Computed values

We ran r2SCAN with independent particles and HSE06's gap on CuP2 in P21/c, #14 and found that its spread of the onset of absorption between polarisations is 0.11 eV, its electronic permittivity by independent particles is 13.15, its limiting solar efficiency of a film 500 nm thick is 20.6 % and its absorption coefficient at 589 nm is 6.18 per μm. Experiment gives CuP2 (monoclinic, P21/c) an electronic permittivity of 10.5 (film, 300 K, spectroscopic ellipsometry).